According to r2SCAN with HSE06 band edges, Cl on O's site in YScO3 (P63cm) (site 6c at 0.36 0 0.44, in the growth that favours it most) (remark: further charges may be stable) has a charge-state +1 formation energy (E_F at the VB maximum) of -2.60 eV.
At the PET-OMat-S (machine-learned potential) level, orthorhombic Nb3B4 (Immm, orthorhombic) (sheared by +1.5% between the [010] and [001] axes) shows an energy difference ΔE with respect to the unstrained lattice of 1.640 meV atom⁻¹ and a τ of 3.286 GPa.
According to r2SCAN meta-GGA, rhombohedral B5PAs3Sb (R3m, rhombohedral) (biaxially strained by +1% in the (10-10) plane) has an average volume per atom of 14.4 Å³ per atom.
According to r2SCAN meta-GGA, tetragonal AlZn (P4/nmm, tetragonal) (remark: metallic, and in good metals electrons carry most of the heat) has a K/μ of 2.13, a longitudinal sound velocity v_L of 5.41 km/s, a v_t of 2.90 km/s, an average speed of sound of 3.24 km/s, a characteristic Debye temperature Θ of 390 K and a minimum lattice contribution to the thermal conductivity of 1.0 W m⁻¹ K⁻¹.
According to r2SCAN meta-GGA, tetragonal Sn4PtIr (P4/mmm, tetragonal) has an average volume per atom of 22.0 Å³ per atom.
At the r2SCAN with HSE06 band edges level, a La contact to O-terminated diamond (111) (remark: this method failed its lab check) shows a Schottky barrier height for electrons of 4.36 eV and a Schottky barrier height for holes of 0.94 eV.
According to r2SCAN+U, monoclinic CrP4O11 (P21/c, monoclinic) has a per-atom electron population of the occupied Cr(3d) states of 4.3, a mean energy of the filled chromium 3d states measured from the valence band edge of -1.66 eV, a per-atom electron population of the occupied P(3p) states of 0.8, a mean energy of the filled phosphorus 3p states measured from the valence band edge of -8.10 eV, a per-atom electron population of the occupied O(2p) states of 4.6 and a mean energy of the filled oxygen 2p states measured from the valence band edge of -6.39 eV.
At the r2SCAN meta-GGA level, TiPd2Pt5 (Pbam) shows a spectral reflectance R(λ) at 450 nm of 68 %, a spectral reflectance R(λ) at 550 nm of 71 %, a spectral reflectance R(λ) at 633 nm of 72 % and a spectral reflectance R(λ) at 650 nm of 73 %.
According to r2SCAN + spin-orbit coupling, cubic MnLaBaH6 (F-43m, cubic) has an energy separation between the VBM and the split-off band of 0.020 eV, a valence-band spin-splitting energy of 0.00 meV and a conduction-band spin splitting of 0.00 meV.
At the DFT-LDA level, monoclinic Bi4Te4SeS (P2/m, monoclinic) shows a K_0 of 40 GPa.
According to r2SCAN meta-GGA, hexagonal Ca3SrBa3 (P6/mmm, hexagonal) has a first-neighbor distance r(Ca–Ca) of 3.83 Å, a first-neighbor distance r(Sr–Sr) of 3.83 Å and a first-neighbor distance r(Ba–Ba) of 3.86 Å.
According to r2SCAN meta-GGA, tetragonal Pt6ZrSc (P4/mmm, tetragonal) has a ⟨q_Bader⟩(Sc) of 1.73 e, a ⟨q_Bader⟩(Zr) of 1.96 e and a ⟨q_Bader⟩(Pt) of -0.61 e.
At the PET-OMATPES (a learned potential that was trained on r2SCAN), at its own relaxed structure and not DFT's level, trigonal chromium heminitride (P-31m, trigonal) shows an average volume per atom of 9.5 Å³ per atom. Measurements on it find a volume of 9.97 Å³/atom (diffraction).
According to r2SCAN + spin-orbit coupling, orthorhombic CdAg2GeTe2Se2 (Fmm2, orthorhombic) (remark: The undoped crystal's own electrons and holes change the coefficient by 10 μV/K or more up to 10¹⁹ per cm³ at 300 K, up to 10²⁰ at 600 K and up to 10²⁰ at 900 K, and the second set's often at heavier doping and lower temperature too. Those values, of which some even have their sign reversed, hang on the gap, and on giving electrons and holes the same relaxation time. r2SCAN usually makes a gap too narrow. HSE06 gives these bands a gap of 0.41 eV) has a thermopower S (undoped, a direction, 300 K) of 23 μV K⁻¹, a thermopower S (undoped, a direction, 600 K) of 52 μV K⁻¹, a thermopower S (undoped, a direction, 900 K) of 60 μV K⁻¹, an intrinsic S_bb(300 K) of -114 μV K⁻¹, an intrinsic S_bb(600 K) of -134 μV K⁻¹ and an intrinsic S_bb(900 K) of -161 μV K⁻¹.
At the r2SCAN+rVV10 level, triclinic CoOs(NH3)6(SCN)6 (P-1, triclinic) shows a NN N–H separation of 1.02 Å, a NN C–N separation of 1.17 Å, a NN C–S separation of 1.65 Å, a NN Co–N separation of 1.95 Å and a NN Os–S separation of 2.37 Å.
At the r2SCAN meta-GGA level, Na2CeAg2S4 (C2/m) shows a mean energy of the filled sulfur 3p states measured from the valence band edge of -2.21 eV.
At the r2SCAN meta-GGA level, gamma-TaNO ((001) in-plane biaxial strain of -2.4%, no out-of-plane cell relaxation) shows an average nearest-neighbor distance of 1.917 Å, a shortest Ta–neighbor distance in the first coordination shell of 1.886 Å and a maximum distance from Ta to its first-shell neighbors of 2.255 Å.
At the HSE12 level, Cu3AsSe4 (P-43m) shows a mean density of states in a window of roughly ±0.4 eV centred on E_F of 0.158 states/eV per atom.
At the r2SCAN meta-GGA level, monoclinic Er2OS2 (P21/c, monoclinic) (at a temperature of 600 K) shows a frequency ω at which the normalized cumulative κ_L of 100 nm grains reaches 50% of 53 cm⁻¹ and a frequency ω at which the normalized cumulative κ_L of 100 nm grains reaches 90% of 164 cm⁻¹.
At the r2SCAN+U and HSE06 level, MgNi2F6 (P-31m) shows a highest polar longitudinal optical phonon frequency of 559 cm⁻¹.
At the HSE06 hybrid DFT level, rhombohedral Cd2HgO3 (R-3m, rhombohedral) shows a calculated smallest direct gap of 1.48 eV.
According to r2SCAN meta-GGA, rhombohedral CuPd2Co (R3m, rhombohedral) has a magnetization M of 0.62 μ_B/atom.
At the r2SCAN meta-GGA level, rhombohedral AgPd2Fe (R3m, rhombohedral) shows a μ_0M_s of 0.72 T and a DOS spin polarization at E_F of -52 %.
According to r2SCAN with HSE06 band edges, a N-for-O substitution in monoclinic Mo5Bi14O36 (C2, monoclinic) (4c site (0.2, 0.75, 0.96), most favorable growth conditions for this defect) has a charge-state +3 formation energy (E_F at the VB maximum) of -0.30 eV, a charge-state +2 formation energy (E_F at the VB maximum) of 0.69 eV and a charge-state -1 formation energy (E_F at the VB maximum) of 4.36 eV.